| Formula | Symmetry | Method | Remark | ΔHf [eV/atom] | experimental value |
|---|---|---|---|---|---|
| InAl2PAs2 | #156 | DFT-HSE06 | doubtful: it includes the strain energy of another functional's geometry | -0.53 | - |
| SrNb2O6 | #162 | DFT-r2SCAN | - | -3.15 | - |
| SrPdSn2 | Cmcm | DFT-r2SCAN | - | -0.71 | - |
| TaCr2BC | #26 | DFT (LDA) | doubtful: it includes the strain energy of another functional's geometry | -0.09 | - |
| SmAgS2 | #96 | DFT-r2SCAN | - | -1.54 | - |
| CaPd2Ag | #123 | DFT-r2SCAN | - | -0.50 | - |
| C22H28N2O4 | #2 | r2SCAN+rVV10 | - | -0.19 | - |
| RbKSnS3 | #2 | r2SCAN+rVV10 | - | -1.11 | - |
| La2Pd4CuGa3 | #115 | mBEEF | doubtful: it includes the strain energy of another functional's geometry | -0.86 | - |
| CoPd3 | #62 | DFT-r2SCAN | - | 0.02 | - |
| AuNiP | #129 | DFT-HSE06 | doubtful: it includes the strain energy of another functional's geometry | -0.04 | - |
| PtAg2 | P-3m1 | PET-MAD-S 1.6 (machine-learned potential) | - | -0.04 | - |
| KFeO2 | Pbca | DFT-PBEsol | - | -1.53 | formation enthalpy -691 kJ/mol (298 K, thermochemical tables) |
| Sc2Pd9Ga | #123 | DFT (LDA) | doubtful: it includes the strain energy of another functional's geometry | -0.75 | - |
| HfTiFe3As2 | #160 | DFT (LDA) | doubtful: it includes the strain energy of another functional's geometry | -0.66 | - |
| Ta3NbMn4 | #47 | DFT-r2SCAN | - | -0.09 | - |